Computed values

We ran r2SCAN on trigonal Ba1 O6 Pu1 Tb1 (space group P-31c, no. 163) (remark: 4f levels left out) and found that its convex hull distance ΔE<sub>hull</sub> is 65 meV/atom, its ρ<sub>calc</sub> is 6.64 g/cm³ and its total magnetic moment μ<sub>tot</sub> excluding 4f electrons is 1 μB per formula unit.
When Sb<sub>Ge</sub> in tetragonal As2 Be1 Ge1 (space group I-42d, no. 122) is calculated with r2SCAN with HSE06 band edges, the number of unpaired electrons in the +1 charge state is 0.00 and the number of unpaired electrons in the 0 charge state is 1.
When holes in orthorhombic O3 Pb1 Rb2 (space group Cmc2<sub>1</sub>, no. 36) is calculated with r2SCAN + SOC (remark: The holes are so heavy that they may hop rather than move in bands, which the calculation assumes), the maximum power factor divided by relaxation time at 300 K is 11 ×10¹⁰ W/(m K² s), the maximum power factor divided by relaxation time at 600 K is 12 ×10¹⁰ W/(m K² s) and the maximum power factor divided by relaxation time at 900 K is 10 ×10¹⁰ W/(m K² s).
When monoclinic Ag1 P1 S3 (space group C2/m, no. 12) is calculated with r2SCAN, the shear modulus of elasticity is 8.0 GPa, the modulus of elasticity is 20.8 GPa, the Poisson's ratio is 0.29, the ρ<sub>calc</sub> is 3.51 g/cm³, the modulus of hydrostatic compression is 13.7 GPa and the universal elastic anisotropy index is 2.6.
We ran r2SCAN-L on trigonal Nb1 S5 Se1 W2 (space group P3m1, no. 156) (remark: doubtful: it includes the strain energy of another functional's geometry) and found that its E<sub>form</sub> is -0.73 eV atom⁻¹.
We ran r2SCAN on hexagonal Sb4 Zr5 (space group P6<sub>3</sub>/mcm, no. 193) and found that its one-dimensional r.m.s. amplitude of vibration of zirconium atoms at 298 K is 0.080 Å and its one-dimensional r.m.s. amplitude of vibration of antimony atoms at 298 K is 0.074 Å.
We ran LAK on tetragonal ordered HgS<sub>0.4</sub>Te<sub>0.6</sub> (space group I-4m2, no. 119) and found that its average volume per atom is 33.6 Å3/atom.
When monoclinic Al2 Sr2 Zn3 (space group C2/m, no. 12) is calculated with r2SCAN, the C44 is 39.1 GPa, the C55 is 23.2 GPa, the C66 is 22.5 GPa, the C15 is 0.1 GPa, the C25 is -15.6 GPa and the C35 is 6.3 GPa.
When Ti2Ru (space group P-3m1) is calculated with r2SCAN, the N(E) within ~0.2 eV of E<sub>F</sub> is 0.620 states/eV per atom, the spin polarization near the Fermi level is 6.79 % and the largest atomic spin magnetic moment is 1.277 μ_B.
We ran r2SCAN on rhombohedral Ag1 Au1 Ba6 Pt2 (space group R3, no. 146) and found that its principal EFG component V<sub>zz</sub> at the Ag site is -1.97 ×10²¹ V/m² and its asymmetry parameter of the electric field gradient at Ag is 0.00.
When cubic Os2 Pu1 (space group Fd-3m, no. 227) is calculated with PBEsol, the bulk modulus B<sub>0</sub> is 238 GPa.
When triclinic C<sub>10</sub>H<sub>14</sub>N<sub>2</sub>O<sub>4</sub> (space group P-1, no. 2) is calculated with r2SCAN+rVV10 shifted to the HSE06 gap, the calculated optical absorption onset relative to E<sub>g</sub> is 0.20 eV, the direct absorption edge (α = 10 μm⁻¹) is 2.80 eV, the direct absorption coefficient at 589 nm is 0.00 per μm and the η<sub>max</sub> of an ideal 0.5 μm thick solar cell (direct transitions only) is 15.0 %.
When Ir<sub>Li</sub> (3-fold site) in anticotunnite Li<sub>2</sub>O (doped with 6.25% iridium) is calculated with DD-RSH-CAM, the calculated widest DOS gap near the Fermi level E<sub>F</sub> is 5.808 eV and the calculated energy separation between the highest filled and lowest empty states is 5.808 eV. Measurements on undoped Li2O (Fm-3m) find a band gap of 8.0 eV (single crystal).
When tetragonal Al1 Cu1 P4 Si2 (space group I-4, no. 82) is calculated with r2SCAN, the average volume per atom is 18.5 Å3/atom.
When tetragonal Cu1 Ga2 Ru1 (space group P4/mmm, no. 123) is calculated with r2SCAN, the plasma frequency ω<sub>p</sub> is 5.30 eV, the square root of the mean-square Fermi velocity is 7.04 ×10⁵ m/s, the ρ<sub>0</sub> × λ is 12.8 ×10⁻¹⁶ Ω m², the smallest principal plasma frequency is 4.55 eV, the largest intraband plasma frequency is 5.64 eV and the ρλ product along the best axis is 11.6 ×10⁻¹⁶ Ω m².
When WIr2Ni (space group P4/mmm) is calculated with r2SCAN, the ρ<sub>calc</sub> is 18.99 g/cm³, the mean nearest-neighbour (NN) spacing is 2.669 Å, the lattice parameter along the a axis is 3.853 Å, the unit-cell parameter c is 3.693 Å and the mean distance d<sub>avg</sub> of the 12 nearest atoms from the Ir site is 2.687 Å.
When orthorhombic Al1 Ga1 Mg1 (space group Pnma, no. 62) is calculated with Meep, on r2SCAN, the polarization extinction ratio (PER) of the wire grid at 193 nm is 3.7 dB and the wire grid polarizer transmission (193 nm) is 27 %.
When hexagonal Ga3 Sb3 Ti10 (space group P-62m, no. 189) is calculated with r2SCAN, the ħω_p (intraband, unscreened) is 2.14 eV, the minimum unscreened ħω_p over polarizations is 1.81 eV, the lowest plasmon frequency is 17.31 eV, the LSPR quality factor −ε′/ε″ (λ = 633 nm) is 0.07, the solar absorptance α<sub>s</sub> (opaque) is 46 % and the light transmittance τ<sub>v</sub> of a 10 nm layer is 27 %.
We ran r2SCAN on rhombohedral Al3 Cu1 Rh4 (space group R-3m, no. 166) and found that its calculated band gap is 0.00 eV.
When Ba3SrCa4 (space group I4/mmm) is calculated with r2SCAN, the Ba 5p orbital occupancy per atom is 6.0 and the occupied Ba 5p band center relative to the Fermi level is -14.54 eV.
We ran PBEsol on Zn<sub>Al</sub> (site 4 of 5) in trigonal Al5 Cu1 Ti4 (space group P3m1, no. 156) (1 of 20 replaced) and found that its N(E) within ~0.4 eV of E<sub>F</sub> is 0.788 states/eV per atom.
We ran HLE16 on triclinic C2 N2 S2 Sn1 (space group P-1, no. 2) and found that its calculated band gap is 3.04 eV. When it is measured, the optical gap is 3.37 eV (powder, diffuse reflectance).
We ran r2SCAN on tetragonal Co4 Fe3 Pt1 (space group P4/mmm, no. 123) and found that its magnetic moment per atom is 2.05 μB per atom.
We ran r2SCAN on Cu3Au2Si (space group Cm) and found that its principal EFG component V<sub>zz</sub> at the Si site is -2.66 ×10²¹ V/m².
We ran r2SCAN+rVV10 with HSE06 band edges on an orthorhombic MoO<sub>3</sub> (100)/trigonal La<sub>2</sub>O<sub>2</sub>Se (0001) heterostructure and found that its valence band step from La<sub>2</sub>O<sub>2</sub>Se to MoO<sub>3</sub> is -3.33 eV and its conduction band step from La<sub>2</sub>O<sub>2</sub>Se to MoO<sub>3</sub> is -3.39 eV.
We ran r2SCAN on tetragonal Cl2 Cu2 O4 Sr2 Yb1 (space group I4/mmm, no. 139) and found that its DOS(E<sub>F</sub>) (with SOC) is 0.58 per eV per atom.
When hexagonal Mo1 Se1 Te3 W1 (space group P-6m2, no. 187) is calculated with r2SCAN+rVV10, the average self-force constant of W is 298 N/m, the average self-force constant of Mo is 283 N/m, the average self-force constant of Te is 174 N/m and the average self-force constant of Se is 176 N/m.
We ran r2SCAN on hexagonal Ga1 Sn1 Sr1 (space group P6<sub>3</sub>/mmc, no. 194) and found that its ε<sub>2</sub> at 0.5 eV excluding the intraband (Drude) term is 2.9, its ε<sub>2</sub> at 0.75 eV excluding the intraband (Drude) term is 4.6, its ε<sub>2</sub> at 1 eV excluding the intraband (Drude) term is 8.1, its ε<sub>2</sub> at 1.25 eV excluding the intraband (Drude) term is 21, its ε<sub>2</sub> at 1.5 eV excluding the intraband (Drude) term is 27 and its ε<sub>2</sub> at 2 eV excluding the intraband (Drude) term is 22.
We ran r2SCAN on monoclinic I2 Mg1 O6 (space group P2<sub>1</sub>, no. 4) (absolute temperature 300 K) and found that its median MFP of heat-carrying phonons is 24 nm, its median heat-carrier speed is 2.3 km s⁻¹ and its median heat-carrier lifetime is 9.6 ps.
When triclinic Cr3 Mg1 O24 S6 (space group P1, no. 1) is calculated with r2SCAN+U, the E<sub>VBM</sub> − E<sub>VBM</sub>(opposite spin) is 0.53 eV and the opposite-spin conduction band edge above the CBM is 2.81 eV.
When tetragonal AgTmTe2 is calculated with r2SCAN+rVV10, the B/G is 2.03, the longitudinal elastic wave velocity (v<sub>l</sub>) is 3.28 km s⁻¹, the transverse wave speed c<sub>T</sub> is 1.79 km s⁻¹, the Debye sound velocity v<sub>D</sub> is 1.99 km s⁻¹, the Debye temp. is 195 K and the minimum lattice contribution to the thermal conductivity is 0.41 W/m·K. Experiment gives it a longitudinal speed of sound of 2.81 km/s (polycrystal) and a transverse speed of sound of 1.625 km/s (polycrystal).
We ran r2SCAN with hybrid band edges on the a-Al<sub>0.8</sub>Mg<sub>0.2</sub>O<sub>1.4</sub>–GaN interface (remark: a learned potential made the glass) and found that its ΔE<sub>v</sub> (barrier for holes) is 1.39 eV.